Calculated properties

1. molybdenum ditelluride (space group P-6m2, No. 187): r2SCAN+rVV10 ΔEf -0.30 eV per atom [experimental value: MoTe2 (P21/m): formation enthalpy = -84 kJ/mol (powder, 298.15 K, quoted from O'Hare and Hope)]
2. Bi2CuSbO6 (space group P21/c, No. 14), antimony-on-bismuth antisite defect (SbBi): HSE (0/+) level relative to the valence band maximum 0.69 eV, (0/+) level's depth below the conduction band minimum 2.18 eV, (2-/0) level relative to the valence band maximum 2.06 eV, (2-/0) level's depth below the conduction band minimum 0.81 eV
3. LaCo2B2(103) (space group I4/mmm, No. 139), top layer Co, then LaB2: r²SCAN out-of-plane displacement of outer cobalt atoms (positive away from the slab centre) -0.25 angstrom
4. Zr4CoAg (space group P4/mmm, No. 123): r²SCAN average net Bader charge per Zr atom 0.63 e, average net Bader charge per Co atom -1.38 e, average net Bader charge per Ag atom -1.13 e
5. CoGaSb2 (space group Cmcm, No. 63): r2SCAN+rVV10 (remark: the magnetic order is undecided) maximum on-site magnetic moment 1.01 Bohr magnetons, μ_0M_s 0.12 T, modulus of the electron spin polarization P(EF) 25 %, ferromagnetic stabilization energy relative to the lowest competing magnetic order 2 meV per magnetic atom
6. BaSr2AlO4F (space group I4/mcm, No. 140), vacancy on the oxygen sublattice (VO): HSE (+/2+) level relative to the valence band maximum 2.45 eV, (+/2+) level's depth below the conduction band minimum 3.67 eV, (0/+) level relative to the valence band maximum 3.28 eV, (0/+) level's depth below the conduction band minimum 2.84 eV, (-/0) level relative to the valence band maximum 5.97 eV, (-/0) level's depth below the conduction band minimum 0.15 eV
7. Ti3MoGe8 (space group Pm, No. 6): r²SCAN calculated density 6.866 g cm⁻³, mean nearest-neighbour distance 2.621 angstrom, a-axis length 6.327 angstrom, b-axis length 3.523 angstrom, lattice parameter c 8.925 angstrom, β angle of the conventional unit cell 93.92 °
8. tetragonal V3B2(100) on tetragonal Ba2Nb5O9(001): r2SCAN+rVV10 interface separation energy 3.18 J m-2, shortest interfacial contact distance 1.92 angstrom, contact potential difference Φ(V3B2) − Φ(Ba2Nb5O9) 0.592 eV
9. CaPd6Ag6 (space group Immm, No. 71): r²SCAN plasma energy ħω_p 4.77 eV, root mean square (RMS) electron velocity on the Fermi surface 6.78 ×10⁵ m/s, ρλ 15.4 ×10⁻¹⁶ Ω m², lowest Drude plasma frequency 4.52 eV, Drude plasma energy (maximum over directions) 4.98 eV, ρλ along the most favorable axis 13.7 ×10⁻¹⁶ Ω m²
10. InGeF5 (space group Immm, No. 71): r²SCAN (remark: has imaginary modes; without LO-TO splitting) top zone-centre optical mode 594 1/cm
11. Ba2TmO3F (space group P4/nmm, No. 129): r²SCAN (remark: 4f levels left out) formation energy relative to the convex hull 0.0 meV/atom, calculated density 6.71 g cm⁻³
12. Rb2NaAgCl5 (space group Cmc21): r2SCAN+rVV10 ΔEf -1.67 eV per atom
13. LaAg (space group Pnma): r²SCAN ΔEf -0.27 eV per atom
14. Al2AgAuO4 (space group P-6m2, No. 187): LDA calculated bandgap energy 0.47 eV
15. Ba3AgPdO6 (space group R-3c): r²SCAN electric field gradient (EFG) Vzz at oxygen nuclei 9.77 ×10²¹ V/m², quadrupole asymmetry parameter for oxygen 0.78, magnitude of the O quadrupole coupling constant 6.05 MHz, highest O NQR frequency 1.66 MHz
16. rock-salt gallium telluride: r2SCAN+rVV10 (remark: with most of the surface rearranged) Wulff shape elongation 1, flatness of the equilibrium crystal shape 1, percentage of total facet area from the dominant form in the equilibrium morphology 52 %, Wulff-shape surface energy Σγ_hkl A_hkl/ΣA_hkl 0.399 J m-2, formation energy of a 5 nm nanoparticle -0.152 eV per atom, particle sphericity from the Wulff construction 0.94
17. MgCo2AsP (space group Fmm2), Fmm2 order: r2SCAN+rVV10 N(E) within ~0.4 eV of EF 0.386 states/eV per atom, spin polarisation near the Fermi level 18.10 %, highest spin moment of any atom 0.671 Bohr magnetons
18. ordered Hf0.25Zr0.75O2 (space group Pm, No. 6): r2SCAN+D3(BJ) ε∞ (isotropic average) 5.651, directionally averaged long-wavelength refractive index 2.377
19. orthorhombic ZnGeN2(100)/orthorhombic Zn2SnO4(101) [spinel (111)] interface: r2SCAN+rVV10 with HSE06 band edges band offset VBM(ZnGeN2) − VBM(Zn2SnO4) 1.09 eV, band offset CBM(ZnGeN2) − CBM(Zn2SnO4) 1.54 eV
20. columbite-type CaNb2O6(110) on tetragonal CaHCl(001): r2SCAN+rVV10 interface separation energy 0.50 J m-2, shortest interfacial contact distance 2.37 angstrom, interface dipole 0.05 eV
21. fcc Cu(111) on hexagonal TiB2(0001), fit 4: r2SCAN+rVV10 interface separation energy 4.27 J m-2, shortest interfacial contact distance 2.46 angstrom, contact potential difference Φ(Cu) − Φ(TiB2) -0.151 eV
22. Co2Ni (space group Cmcm, No. 63): r²SCAN elastic constant C11 384 GPa, elastic constant C12 169 GPa, elastic constant C13 122 GPa, elastic constant C22 358 GPa, elastic constant C23 147 GPa, elastic constant C33 425 GPa
23. CuMg2InS4 (space group I-42m), Ni on Mg's site, in the growth that favours it most: r2SCAN with HSE06 band edges (remark: further charges may be stable) ΔEf(q = +2) with the Fermi energy at the VBM 0.15 eV, ΔEf(q = +1) with the Fermi energy at the VBM -0.31 eV, ΔEf(q = 0) with the Fermi energy at the VBM 0.32 eV, ΔEf(q = -1) with the Fermi energy at the VBM 2.39 eV, ΔEf(q = -2) with the Fermi energy at the VBM 5.67 eV
24. LiScNiSi (space group F-43m): HSE calculated direct gap Eg^dir 1.35 eV, calculated SOC-corrected band gap 0.94 eV